Crystal	Symmetry	Functional	Remark	Result	measured
tetragonal Cd2ZnS3	I-4m2	PBEsol	-	volumetric mass density 4.686 g/cm³; mean nearest-neighbor separation 2.431 angstrom; a-axis lattice constant 3.991 angstrom; c 17.20 angstrom; mean S-site bond distance (CN = 4) 2.459 angstrom	-
cubic Pb2AlTaO6	Fm-3m	r2SCAN	-	volumetric mass density 9.88 g/cm³; cohesive energy 5.85 eV/atom	-
ThTe	I41md	r2SCAN	-	volumetric mass density 9.27 g/cm³; energy above the convex hull of competing phases 37 meV per atom; cohesive energy 5.31 eV/atom; N(E_F) 0.27 per eV per atom	ThTe (CsCl type, Pm-3m): density 10.65 g/cm³ (X-ray density)
orthorhombic KGa2	Imma	r2SCAN	-	volumetric mass density 4.06 g/cm³; energy above the convex hull of competing phases 99 meV per atom; cohesive energy 2.31 eV/atom; N(E_F) 0.56 per eV per atom	-
rock salt tin antimonide	-	r2SCAN+rVV10	-	volumetric mass density 7.02 g/cm³; energy above the convex hull of competing phases 6 meV per atom; cohesive energy 3.14 eV/atom; N(E_F) 0.37 per eV per atom	density 6.94 g/cm³ (B1)
hexagonal Cs2KAs	P6_3/mmc	PBE	-	volumetric mass density 2.62 g/cm³; cohesive energy 1.57 eV/atom; N(E_F) 0.27 per eV per atom	-
hexagonal KYO2	P6_3/mmc	r2SCAN+rVV10	-	volumetric mass density 4.20 g/cm³; energy above the convex hull of competing phases -151 meV per atom; cohesive energy 5.81 eV/atom	-
TlS	R3m	r2SCAN	-	volumetric mass density 7.75 g/cm³; energy above the convex hull of competing phases 29 meV per atom; cohesive energy 2.83 eV/atom	TlS (tetragonal, I4/mcm): density 7.62 g/cm³
cubic CoPb2TeO6	Fm-3m	PBE	not the ground state	volumetric mass density 8.782 g/cm³; mean nearest-neighbor separation 2.150 angstrom; a-axis lattice constant 8.078 angstrom; mean Co-site bond distance (CN = 6) 2.081 angstrom	density 8.994 g/cm³ (cubic, single crystal, X-ray density from cell), a = 8.005 Å (diffraction)
tetragonal strontium gallium tantalate	I4/m	r2SCAN	-	volumetric mass density 7.07 g/cm³; energy above the convex hull of competing phases -35 meV per atom; cohesive energy 6.19 eV/atom	-
tetragonal U2CoNiSn2	P-4m2	PBE	-	volumetric mass density 10.71 g/cm³; energy above the convex hull of competing phases 68 meV per atom; cohesive energy 4.93 eV/atom; N(E_F) 2.40 per eV per atom	-
monoclinic Na15Lu15Cd2O32	C2	HSE06	-	volumetric mass density 7.45 g/cm³	-
rhombohedral potassium metathioborate	R-3c	r2SCAN	-	volumetric mass density 1.90 g/cm³; energy above the convex hull of competing phases -51 meV per atom; cohesive energy 4.26 eV/atom	-
rhombohedral magnesium orthotellurate	R3	r2SCAN	-	volumetric mass density 4.65 g/cm³; energy above the convex hull of competing phases 10 meV per atom; cohesive energy 4.77 eV/atom	Mg3TeO6 (rhombohedral Mg3TeO6 type, R-3): density 4.47 g/cm³ (X-ray density)
orthorhombic BaPbTi2O6	Pmm2	r2SCAN	-	volumetric mass density 6.86 g/cm³; cohesive energy 6.10 eV/atom	-
orthorhombic NiPd2Te2	Ibam	r2SCAN	-	volumetric mass density 9.36 g/cm³; cohesive energy 3.78 eV/atom; N(E_F) 0.50 per eV per atom	-